DFT results

Task: estimate the r2SCAN+D3(BJ) result for ScGeTe3 (space group P-31m, No. 162).
Answer: hole mass (harmonic mean over directions) 0.272 m_e

Task: estimate the r2SCAN+rVV10 result for monoclinic Ta2O5 (100) with a cubic Pd (111) overlayer.
Answer: shortest distance across 2.11 Å and interface dipole 0.14 eV

Q: What does PET-MAD, harmonic, on a structure that the potential relaxed and DFT didn't give for Ge3WN4 (space group Pmc21, No. 26)?
A: The lowest optical phonon at Γ (negative if imaginary) by a learned potential is 5 cm⁻¹, the highest phonon at Γ without the LO shift by a learned potential is 916 cm⁻¹, the lowest phonon among the waves that double the cell (negative if imaginary) by a learned potential is -114 cm⁻¹, the most imaginary phonon (negative, or 0 if there is none) by a learned potential is -114 cm⁻¹ and the top of the phonon spectrum by a learned potential is 916 cm⁻¹.

Q: What does DFT (r2SCAN) give for ScHfZn3 (space group Cmcm, No. 63)?
A: The mean Bader basin volume (Sc) is 11.9 Å³, the mean Bader basin volume (Hf) is 17.6 Å³ and the mean Bader basin volume (Zn) is 19.4 Å³.

Task: estimate the DFT (r2SCAN) result for Hf4CoNi3Ge4 (space group I-42m) (+2% biaxial strain in the (001) plane).
Answer: density of states within about 0.4 eV of the Fermi level 0.620 states/eV per atom, energy relative to the unstrained cell 9.357 meV/atom and mean in-plane stress, positive in tension 4.787 GPa

Task: estimate the DFT (r2SCAN) result for La2Ni4RhSi3 (space group P-4m2).
Answer: field gradient Vzz (La) -2.56 ×10²¹ V/m², field gradient's asymmetry (La) 0.31, quadrupole coupling size (La) 12.7 MHz, highest NQR line (La) 2.70 MHz, field gradient Vzz (Rh) 1.42 ×10²¹ V/m² and field gradient's asymmetry (Rh) 0.00

Task: estimate the DFT (r2SCAN) result for Ba3P6O6N8 (space group P-3, No. 147).
Answer: electron mass (in the ab plane) 1.2 m_e and electron mass (along c) 1.5 m_e

Q: What does DFT (r2SCAN) give for Y6AuSe5 (space group C2/m, No. 12)?
A: The nearest neighbours (Y–Au) is 2.83 Å and the nearest neighbours (Y–Se) is 2.90 Å.

Task: estimate the r2SCAN+rVV10 result for LaScC (space group Pmmn, No. 59).
Answer: magnetic moment 0.00 μB/atom

Task: estimate the DFT (r2SCAN) result for La4Co2Ni5 (space group P2/m, No. 10).
Answer: states at the Fermi level per eV per atom of its element (La 5d) 0.46, states at the Fermi level per eV per atom of its element (La 4f) 0.055, states at the Fermi level per eV per atom of its element (Co 3d) 0.46 and states at the Fermi level per eV per atom of its element (Ni 3d) 0.35

Q: What does hybrid DFT (HSE06) give for the (10-10) surface of Zr3RhGa5 (space group P-62m) (11.4 Å film)?
A: The work function is 3.62 eV.

Q: What does WC give for CaMgSe2 (space group P4/mmm)?
A: The hole mass (harmonic mean over directions) is 0.315 m_e.

Task: estimate the r2SCAN+U result for MnNbO4 (space group C2/m, No. 12) (at 300 K).
Answer: lattice thermal conductivity within one 100 nm grain (a) 5.5 W/(m K), lattice thermal conductivity within one 100 nm grain (b) 6.9 W/(m K) and lattice thermal conductivity within one 100 nm grain (c) 3.2 W/(m K)

Task: estimate the G0W0@r2SCAN result for α-beryllium oxide (on the r2SCAN structure).
Answer: theoretical least direct gap 11.18 eV
When it is measured, the band gap is 10.6 eV (wurtzite).

Q: What does r2SCAN and r2SCAN+rVV10 give for AgAlTeS (space group Cc, No. 9) (remark: signs depend on the cell's orientation)?
A: The Pockels coefficient (r11) is 0.97 pm/V, the Pockels coefficient (r62) is 0.50 pm/V, the Pockels coefficient (r21) is 0.23 pm/V and the Pockels coefficient (r33) is -0.13 pm/V.

Q: What does DFT (r2SCAN) give for HfO2 (space group Pbca)?
A: The elastic constant (C44) is 80.2 GPa, the elastic constant (C55) is 144 GPa and the elastic constant (C66) is 110 GPa.

Task: estimate the r2SCAN+rVV10 result for ordered In0.25Ga0.75Te (space group P63mc, No. 186).
Answer: mean Bader basin volume (In) 25.7 Å³, mean Bader basin volume (Ga) 20.5 Å³ and mean Bader basin volume (Te) 41.5 Å³

Task: estimate the DFT (r2SCAN) result for Ti3VMo4 (space group Immm, No. 71).
Answer: states at the Fermi level 1.16 per eV per atom

Q: What does r2SCAN with HSE06 band edges give for Ga on Ag's site in AgGaSiS4 (space group I-4)?
A: The unpaired electrons (charge +2) is 0.00, the unpaired electrons (charge +1) is 1, the unpaired electrons (charge 0) is 0.00 and the unpaired electrons (charge -2) is 0.00.

Q: What does DFT (r2SCAN) give for Rb2CuPtO4 (space group Amm2, No. 38)?
A: The energy above hull is 62 meV/atom, the cohesive energy is 3.84 eV/atom, the density is 4.96 g/cm³ and the formation energy with spin-orbit coupling is -1.048 eV/atom.

Task: estimate the DFT (r2SCAN) result for LaAg4Al2 (space group I4/mmm, No. 139).
Answer: field gradient Vzz (Al) -0.18 ×10²¹ V/m², field gradient's asymmetry (Al) 0.00, quadrupole coupling size (Al) 0.654 MHz and highest NQR line (Al) 0.196 MHz

Q: What does r2SCAN+rVV10 give for ordered CoSe1.5S0.5 (space group C2/m, No. 12)?
A: The plasma frequency is 3.68 eV, the rms Fermi velocity is 3.98 ×10⁵ m/s, the resistivity times mean free path is 15.5 ×10⁻¹⁶ Ω m², the lowest plasma frequency is 2.66 eV, the highest plasma frequency is 4.35 eV and the resistivity times mean free path along best axis is 10.9 ×10⁻¹⁶ Ω m².

Q: What does HSE06 + spin-orbit coupling give for CB electrons in Ba4InTaO8 (space group Cmmm, No. 65)?
A: The highest power factor over relaxation time (with a coefficient of at least 100 microvolt per K, 300 K) is 6.4 ×10¹⁰ W/(m K² s).

Q: What does DFT (r2SCAN) give for BaCrOsO6 (space group P312, No. 149)?
A: The quadrupole coupling size (Cr) is 6.73 MHz, the highest NQR line (Cr) is 3.36 MHz, the field gradient Vzz (O) is 4.27 ×10²¹ V/m², the field gradient's asymmetry (O) is 0.60, the quadrupole coupling size (O) is 2.65 MHz and the highest NQR line (O) is 0.748 MHz.

Q: What does DFT (r2SCAN) give for CoTi3Se6 (space group R-3, No. 148)?
A: The plasma frequency is 1.75 eV, the rms Fermi velocity is 2.30 ×10⁵ m/s, the resistivity times mean free path is 39.8 ×10⁻¹⁶ Ω m², the lowest plasma frequency is 0.95 eV, the highest plasma frequency is 2.03 eV and the resistivity times mean free path along best axis is 30.1 ×10⁻¹⁶ Ω m².

Task: estimate the r2SCAN, for the best-conducting or the mean polarisation result for Sc6AsS5 (space group C2/m, No. 12).
Answer: energy of the lowest plasmon for the best-conducting or the mean polarisation 2.34 eV

Q: What does DFT (r2SCAN) give for Sr2Rh7P6 (space group P-421m, No. 113)?
A: The elastic constant (C11) is 235 GPa, the elastic constant (C12) is 104 GPa, the elastic constant (C13) is 97.4 GPa, the elastic constant (C33) is 209 GPa, the elastic constant (C44) is 68.4 GPa and the elastic constant (C66) is 48.3 GPa.

Task: estimate the r2SCAN+rVV10 and r2SCAN result for ordered Mg0.5Zn0.5Te (space group I-42d, No. 122).
Answer: strongest Raman line 74 cm-1, strongest Raman line percent of area 55, strongest Raman line efficiency 82 ×10⁻⁹ per cm per sr, total Raman efficiency 150 ×10⁻⁹ per cm per sr and mean electronic permittivity 6.21

Task: estimate the DFT (r2SCAN) result for RbScAs2O7 (space group P21/c, No. 14).
Answer: formation energy -2.14 eV/atom

Task: estimate the HSE06, with r2SCAN's spin-orbit correction result for Rb2PtC2 (space group P-3m1, No. 164).
Answer: theoretical band gap in the photodiode 1.50 eV

Q: What does r2SCAN+rVV10 shifted to the HSE06 gap give for CsCaPSe4 (space group P21/m, No. 11)?
A: The theoretical onset above band gap is 0.41 eV, the onset of direct absorption at 10 per μm is 3.44 eV, the direct absorption at 589 nm is 0.00 per μm and the efficiency of an ideal solar cell 0.5 μm thick by direct absorption is 4.4 %.

Task: estimate the HSE06, on the structure from r2SCAN result for Al2V4O9 (space group P-3c1, No. 165).
Answer: electronic permittivity in HSE06 4.89